Calculated properties

Compound	Space group	Case	Method	Remark	Result	experimental value
yavapaiite-type BaHfP2O8	-	+0.75% uniaxial strain along [001]	GGA-PBEsol	-	lowest zone-centre optic mode frequency (negative when imaginary) 25.57 cm-1; mean clamped-ion dielectric constant 3.030; directionally averaged long-wavelength refractive index 1.741	-
monoclinic Br1 Cl1 Hg2 Se1	C2/m, monoclinic	-	r2SCAN+rVV10	-	formation energy relative to the convex hull 56 meV/atom; cohesive energy per atom 1.91 eV atom⁻¹; theoretical density 6.73 g/cc; heat of formation with spin-orbit effects included -0.518 eV atom⁻¹	-
trigonal V-Cr-Al compound VCrAl	P3m1, trigonal	-	r2SCAN + SOC	-	orbital moment μL of V for spins parallel to the c axis -0.016 Bohr magnetons; orbital contribution to the V magnetic moment with spins oriented along the a axis -0.016 Bohr magnetons	-
cubic CoSc2O4 (cobalt scandium oxide)	Fd-3m, cubic	-	r2SCAN+U	-	phonon cutoff frequency 662 cm-1; ωLO,max at Γ 658 cm-1; ⟨ωph⟩ 357 cm-1; Debye temperature from the first moment of the phonon density of states 685 K; maximum phonon gap width Δω_max 27 cm-1; zero-point energy correction 66.4 meV/atom	-
monoclinic Hf1 O5 Si1 Sr1	C2/c, monoclinic	-	r2SCAN + SOC	-	spin splitting ΔEVB 0.00 meV; valence-band linear Rashba/Dresselhaus spin-splitting coefficient 0.00 eV Å; SOC-induced conduction-band spin splitting 0.00 meV; spin-splitting coefficient αCB 0.00 eV Å	-
triclinic Fe10O11 (iron oxide)	P-1, triclinic	neutral O vacancy defect, site 2i at 0.44 0.84 0.1, O-rich	r2SCAN+U	-	change in total magnetic moment 0.0 Bohr magnetons	-
NaLiUF6	P42nm	-	r2SCAN+U	-	volume per atom 14.2 Å³ per atom	-
rhombohedral Ba-Pd-Zn-Al compound Ba2PdZnAl6	R-3m, rhombohedral	-	r²SCAN	-	absorption cross section per particle volume (C_abs/V) for a small sphere immersed in water, 400 to 700 nm 12 μm²/μm³; absorption cross section per particle volume (C_abs/V) for a small sphere immersed in water, 700 to 1350 nm 5.2 μm²/μm³	-
monoclinic BaNpO2(PO4)·H2O	P21/c, monoclinic	-	r2SCAN+U	-	volume per atom 13.1 Å³ per atom	volume = 13.16 Å³/atom (diffraction)
triclinic Be1 F30 Mg4 Si5	P1, triclinic	-	G0W0 with the Bethe-Salpeter equation (from r2SCAN)	-	calculated Eg^opt (G0W0+BSE) 12.00 eV; calculated exciton binding energy Eb accounted for in the optical band gap 1.57 eV	-
rhombohedral Ba2 Cl1 Cu1 O2	R-3m, rhombohedral	-	r²SCAN	-	electron density-of-states effective mass 3.1 m_e; 300 K effective density of conduction-band states NC 1.4e+20 cm⁻³; energy separation to the next conduction band 1.22 eV; effective mass (holes) 13 m_e; mdh* 23 m_e; effective density of states for holes at room temperature 2.7e+21 cm⁻³	-
orthorhombic Ba2MgP2 (barium magnesium phosphide)	Cmc21, orthorhombic	-	r2SCAN+rVV10 and r2SCAN	signs depend on the cell's orientation	piezoelectric charge constant (d15) -1.3 pC/N; piezoelectric charge constant (d24) -15.9 pC/N; piezoelectric charge constant (d31) -0.3 pC/N; piezoelectric charge constant (d32) -10.5 pC/N; piezoelectric charge constant (d33) 11.0 pC/N	-